First-principles data

- tetragonal Sc₂TiZnN (P4/mmm): r2SCAN Ti–N nearest-neighbor distance 2.07 Å, Sc–N nearest-neighbor distance 2.18 Å, Sc–Zn nearest-neighbor distance 3.00 Å
- orthorhombic V₄CrRh (Cmmm): r2SCAN C44 90.0 GPa, C55 119 GPa, C66 92.7 GPa
- GeSb3Te6 (P21/m): r2SCAN+rVV10 (remark: elastically unstable) C46 5.0 GPa
- σ-Ta₂Al (P4₂/mnm), at 600 K: r2SCAN 50% quantile of the κL-weighted phonon frequency distribution for a 100 nm grain size 80 1/cm, 90% quantile of the κL-weighted phonon frequency distribution for a 100 nm grain size 161 1/cm
- orthorhombic HfZrCoNi (Amm2): HSE06 atomic volume 15.9 A^3/atom
- orthorhombic CaMgPt₂Ga₄ (Amm2): r2SCAN density of states at the Fermi level with spin-orbit coupling 0.32 per eV per atom
- monoclinic CdAu₂Al (Cm): HSE06 computed band gap Eg 0.00 eV
- tetragonal MnAu₃S₄ (I-42m): PBEsol net spin moment 0.25 μ_B/atom
- tetragonal Zr₂TcSi₂ (P4/mbm), (111) facet: r2SCAN work function Φ 4.19 eV
- tetragonal LiGaNpCl₆ (P4₂nm): r2SCAN+U n(Ga 4s) per atom summed over filled states 1.9, Ga 4s-band center vs. VBM (occupied states) -2.33 eV, n(Ga 4p) per atom summed over filled states 0.8, n(Np 6d) per atom summed over filled states 2.1, n(Np 5f) per atom summed over filled states 3.8, Np 5f-band center vs. VBM (occupied states) -1.82 eV
- KSn (I41/acd): r2SCAN valence-band separation Ev1 − Ev2 0.24 eV
- tetragonal Zr₄NiSi (I422): r2SCAN Ni–Si nearest-neighbor distance 2.69 Å, Zr–Ni nearest-neighbor distance 2.79 Å
- orthorhombic U₂Sn₂S₇ (Imm2): r2SCAN convex hull distance ΔE_hull 126 meV atom⁻¹, cohesive energy 4.55 eV/atom, ρ_calc 6.43 g/cm3, formation energy per atom including spin-orbit coupling -1.100 eV/atom
- R-3m GaGeTe (0001) with a P6₃/mmc Zr (0001) overlayer, coincidence cell 2: r2SCAN+rVV10 (remark: this method failed a lab check: work of separation) work of separation (WoS) 1.60 J/m^2
- YbPo (Fm-3m): optB88-vdW atomic volume 33.3 A^3/atom [experiment: volume = 35.00 Å³/atom (diffraction)]
- tetragonal ordered Mg₀.₅Zn₀.₅Mn₂S₄ (I-4m2): r2SCAN (remark: elastically unstable) C11 127 GPa, C12 45.5 GPa, C13 61.7 GPa, C33 98.8 GPa, C44 38.3 GPa, C66 -42.4 GPa